At the HSE06 level, Rb3BaMg2Cl9 [P-3m1, #164] shows a calculated smallest direct band-gap energy E_g,dir of 6.01 eV and a bandgap calculated with spin–orbit coupling (SOC) of 5.93 eV.
According to r²SCANh, Zr3GeO8 [I-42m, #121] has a calculated smallest direct band-gap energy E_g,dir of 5.72 eV, a ρ of 6.02 g/cm3 and a decomposition energy ΔE_d (compound minus competing phases) of 3 meV/atom.
At the r²SCAN+rVV10 level, GdS2Br2 [P-1] shows a calculated smallest direct band-gap energy E_g,dir of 1.77 eV.
At the HSE06 level, AcInPuO6 [P-31c, #163] shows a calculated smallest direct band-gap energy E_g,dir of 2.71 eV.
Experiment gives RuS2 (Pa-3) a smallest direct gap of 1.85 eV and a band gap of 1.4 eV (laurite, approximate value). At the HSE06 level, pyrite-type RuS2 [Pa-3] shows a calculated smallest direct band-gap energy E_g,dir of 2.12 eV and a bandgap calculated with spin–orbit coupling (SOC) of 1.72 eV.
According to HSE06, Rb3CeP2Se8 [P2_1/c, #14] has a calculated smallest direct band-gap energy E_g,dir of 2.37 eV.
As measured, BaYSi4N7 (P63mc) has an optical gap of 4.9 eV (for creating an exciton, at an unstated temperature, by diffuse reflectance) and a density of 4.634 g/cm³ (powder, from X-ray cell). According to HSE06, BaYSi4N7 [P63mc] has a calculated smallest direct band-gap energy E_g,dir of 4.42 eV, a ρ of 4.65 g/cm3 and a decomposition energy ΔE_d (compound minus competing phases) of -14 meV/atom.
According to r2SCAN, AcUN3 [Pm-3m, #221] has a calculated smallest direct band-gap energy E_g,dir of 1.36 eV and a bandgap calculated with spin–orbit coupling (SOC) of 0.42 eV.
According to r²SCAN+U+rVV10, K2LiMoCl6 [R-3m, #166] has a calculated smallest direct band-gap energy E_g,dir of 3.59 eV.
According to r²SCAN+rVV10, SbOF [Pnma, #62] has a calculated smallest direct band-gap energy E_g,dir of 3.33 eV and a bandgap calculated with spin–orbit coupling (SOC) of 3.27 eV.
As measured, Y2W3O12 (Pbcn) has a density of 4.4 g/cm³. According to HSE06, orthorhombic Y2W3O12 [Pbcn] has a calculated smallest direct band-gap energy E_g,dir of 6.27 eV, a bandgap calculated with spin–orbit coupling (SOC) of 6.21 eV, a ρ of 4.24 g/cm3 and a decomposition energy ΔE_d (compound minus competing phases) of -62 meV/atom.
At the r2SCAN level, Ba2MoO3F4 [Cc] shows a calculated smallest direct band-gap energy E_g,dir of 3.64 eV.